Calculated properties

L12 TiAl3, under uniaxial strain of +1% in the [110] direction | r²SCAN | volume: 15.6 Å³/atom
CuF3 (P6322) | HSE06 | volume: 11.0 Å³/atom
V5Ge (Cmmm) | mBEEF | volume: 13.2 Å³/atom
Sr3Ag2Mg2P4 (P-3m1) | PBEsol | volume: 22.7 Å³/atom
LaYPdCu (F-43m) | r²SCAN | volume: 22.9 Å³/atom
OsRuAl4 (P21/c), 2 + 2 superlattice | PBEsol | volume: 13.9 Å³/atom
Ti3AuSb5 (P21/m) | r2SCAN+rVV10 | volume: 21.1 Å³/atom
NbW3TiC5 (P3m1) | r²SCAN | volume: 10.7 Å³/atom
TiAl3-type TaPd3, +1.5% biaxial strain parallel to (001) | HSE06 | volume: 15.3 Å³/atom; vs measured: unstrained TaPd3 (I4/mmm): volume = 15.01 Å³/atom (diffraction)
TlInSeCl6 (I-4), -0.8% uniaxial strain along [001] | LDA | volume: 24.0 Å³/atom
YFeGa (P4/nmm), +2% biaxial strain parallel to (110) | rSCAN | volume: 19.5 Å³/atom
Sr2AgAu3Sb4 (P-4m2) | r2SCAN+rVV10 | volume: 25.5 Å³/atom